First-principles data

When the lead mercury selenide Pb4HgSe5 (I4/mmm) is calculated with r2SCAN+rVV10, the mean Bader effective charge QB of Pb is 0.94 e, the mean Bader effective charge QB of Hg is 0.49 e and the mean Bader effective charge QB of Se is -0.85 e.
We ran r2SCAN with HSE06 band edges on a Pt vacancy defect in PtGeSe (Pca21) (remark: further charges may be stable) and found that its E_ZPL (hole capture, initial charge +1) is 0.45 eV, its relaxation energy E_rel (hole capture, initial charge +1) is 0.34 eV, its mean phonon energy ħω for hole capture at q = +1 is 15 meV, its lower bound on the Huang–Rhys factor S for hole capture in charge state +1 is 23.0 and its classical hole capture barrier (q = +1) is 0.01 eV.
We ran r²SCAN on GdCoC2 (Amm2) and found that its fractional change in magnetic moment per fractional change in volume is 0.09 and its bulk modulus B is 165 GPa.
When Tl2SeBr2Cl4 (I4/m) is calculated with r2SCAN+rVV10, the Pugh ratio (K/G) is 2.42, the longitudinal elastic wave velocity (vl) is 2.57 km s⁻¹, the transverse sound velocity is 1.33 km s⁻¹, the mean sound velocity vm is 1.49 km s⁻¹, the T_Debye is 147 K and the minimum phonon thermal conductivity is 0.32 W/mK.
We ran r2SCAN+rVV10 on Cs6HI3Cl2 (C2/m) and found that its electron mass 10° off the a-axis is 0.63 m_0, its electron mass parallel to the b-axis is 0.70 m_0 and its electron effective mass along a direction 10° from the reciprocal axis c* is 0.77 m_0.
When RbPuO(PO4) (C2/c) is calculated with r²SCAN, the NN P–O separation is 1.55 angstrom, the NN Pu–O separation is 2.07 angstrom and the NN Rb–O separation is 2.68 angstrom.
We ran r²SCAN on Sc3Zn3Al2 (Cmcm) and found that its number of electrons in occupied 3d states per Sc atom is 2.0, its occupied Sc 3d band centre relative to EF is -1.40 eV, its number of electrons in occupied 3d states per Zn atom is 9.9, its occupied Zn 3d band centre relative to EF is -7.44 eV, its number of electrons in occupied 3p states per Al atom is 3.1 and its occupied Al 3p band centre relative to EF is -2.67 eV.
When holes in AgSc(CO3)2 (C2/c) is calculated with r2SCAN + SOC (remark: The holes are so heavy that they may hop rather than move in bands, which the calculation assumes), the Seebeck coefficient α for a doping density of 1e+18/cm³ at room temperature is 798 uV/K, the Seebeck coefficient α for a doping density of 1e+19/cm³ at room temperature is 599 uV/K, the Seebeck coefficient α for a doping density of 1e+20/cm³ at room temperature is 400 uV/K and the Seebeck coefficient α for a doping density of 1e+21/cm³ at room temperature is 199 uV/K.
We ran r2SCAN+rVV10 on the yttrium indium aluminum sulfide YIn2AlS6 (C2/c) (at 600 K) and found that its median free path ℓ of the phonons that carry heat is 14 nm, its median heat-carrier speed is 1.9 km s⁻¹ and its median heat-carrier lifetime is 6.3 ps.
When the Ni-In compound Ni7In3 (C2/m) is calculated with r²SCAN, the mean Bader effective charge QB of Ni is -0.20 e and the mean Bader effective charge QB of In is 0.47 e.
We ran PET-OMAD-S (machine-learned potential) on Be4SeTe3 (P-4m2) (at 6 GPa) (remark: without LO-TO splitting) and found that its maximum zone-center phonon frequency (no LO-TO splitting) is 610 cm^-1.
Experimentally, BaY2O4 (Pnma) has a thermal conductivity of 3.9 W/(m K) (polycrystal, 88% dense, 298 K, laser flash with Neumann-Kopp heat capacity). When the barium yttrium oxide BaY2O4 (Pnma) is calculated with Boltzmann equation in the hybrid HSE06, the HSE06 BTE fraction of phonon thermal conductivity arising from intermode tunneling at room temperature is 8.00 %, the max/min LTC anisotropy at room temperature (DFT-HSE06 + BTE) is 2.65, the smallest principal value of the HSE06 BTE lattice thermal conductivity tensor at room temperature is 3.07 W/mK, the average fractional linewidth Γ/ω at room temperature from the HSE06 phonon BTE is 2.30 %, the orientationally averaged κph at room temperature from the BTE with HSE06 force constants is 4.96 W/mK and the orientation-averaged phonon thermal conductivity at room temperature for a crystallite size of 20 nm, calculated with the HSE06 hybrid functional is 2.43 W/mK.
We ran HSE06 on LaAuSn (P63mc) and found that its calculated band gap with SOC is 0.00 eV.
We ran r²SCAN on the yttrium rhodium arsenide Y3Rh7As4 (C2/m) and found that its number of electrons in occupied 4p states per As atom is 3.5 and its occupied As 4p band centre relative to EF is -4.76 eV.
When double perovskite Gd2ZnTiO6 is calculated with r²SCAN, the number of electrons in occupied 3d states per Ti atom is 2.0, the centroid of the occupied Ti 3d PDOS (E_VBM = 0) is -3.06 eV, the number of electrons in occupied 2p states per O atom is 5.0 and the centroid of the occupied O 2p PDOS (E_VBM = 0) is -2.14 eV.
When CaZnOS (Cmc21) is calculated with r²SCAN (remark: signs depend on the cell's orientation), the r33 (electronic contribution) is -0.60 pm/V, the r23 (electronic contribution) is 0.01 pm/V, the r51 (electronic contribution) is 0.24 pm/V, the r13 (electronic contribution) is 0.21 pm/V and the r42 (electronic contribution) is 0.01 pm/V.